{"formula": "CsSbTeO6", "sg": "P312", "xc": "r2SCAN+rVV10", "calculated direct gap Eg,dir [eV]": 3.695}
{"formula": "magnesium zinc oxide Mg5ZnO6", "sg": "P-6m2", "case": "+1% biaxial strain parallel to (11-20)", "xc": "DD-r2SCANH", "calculated direct gap Eg,dir [eV]": 6.103}
{"formula": "columbite TiO2", "case": "-1.2% uniaxial deformation along [010]", "experiment": "unstrained TiO2 (anatase, I41/amd): smallest direct gap = 3.98 eV (experiment quoted from earlier work)", "xc": "HSE06", "calculated direct gap Eg,dir [eV]": 4.260}
{"formula": "Sr2In2O5", "sg": "I-42m", "case": "on the lattice of Ba2In2O5", "xc": "PBEsol", "calculated direct gap Eg,dir [eV]": 1.456}
{"formula": "Al5PAs2Sb2", "sg": "Imm2", "xc": "HSE06", "calculated direct gap Eg,dir [eV]": 1.604}
{"formula": "SiS2", "sg": "C2221", "xc": "PBEsol", "calculated direct gap Eg,dir [eV]": 2.591}
{"formula": "Cd6S2SeTe3", "sg": "Cm", "xc": "HSE06", "calculated direct gap Eg,dir [eV]": 1.261}
{"formula": "silver copper oxide AgCu3O2", "sg": "P2", "xc": "optB88-vdW", "calculated direct gap Eg,dir [eV]": 0.412}
{"formula": "Mg3Cd2ZnTe6", "sg": "P-4m2", "case": "+1.5% uniaxial strain along [001]", "xc": "HSE06", "calculated direct gap Eg,dir [eV]": 2.307, "elastic strain energy [meV/atom]": 0.583, "axial stress under uniaxial loading (tensile positive) [GPa]": 0.413}
{"formula": "HgGaSbTe", "sg": "R3m", "case": "(11-20) surface, 8.9 Å film", "xc": "N12-SX", "calculated direct gap Eg,dir [eV]": 1.484}
{"formula": "yttrium copper oxide YCuO3", "sg": "Pbcm", "case": "(010) surface plane, 6.1 Å thin film", "xc": "HSE06", "calculated direct gap Eg,dir [eV]": 2.584}
{"formula": "KBaBiWO6", "sg": "F-43m", "xc": "HSE06", "calculated direct gap Eg,dir [eV]": 3.045}
{"formula": "HgZn3Se2Te2", "sg": "P3m1", "case": "+3% [11-20] uniaxial strain, lateral dimensions fixed", "xc": "TPSSh", "calculated direct gap Eg,dir [eV]": 0.387}
{"formula": "potassium silver gold oxide K6AgAuO2", "sg": "P-6m2", "xc": "WC", "calculated direct gap Eg,dir [eV]": 0.983}
{"formula": "potassium titanium oxide K2Ti4O9", "sg": "C2/m", "case": "-2.4% uniaxial deformation along [010]", "experiment": "unstrained K2Ti4O9 (C2/m): band gap = 3.54 eV (optical absorption edge)", "xc": "DD-RSH-CAM", "calculated direct gap Eg,dir [eV]": 6.781}
{"formula": "TiTeSe2S2", "sg": "P-1", "case": "+3.6% biaxial strain parallel to (100)", "xc": "HSE06+D3(BJ)", "calculated direct gap Eg,dir [eV]": 0.593, "elastic strain energy [meV/atom]": 16.38, "mean in-plane stress σ∥ (positive = tensile) [GPa]": 2.983}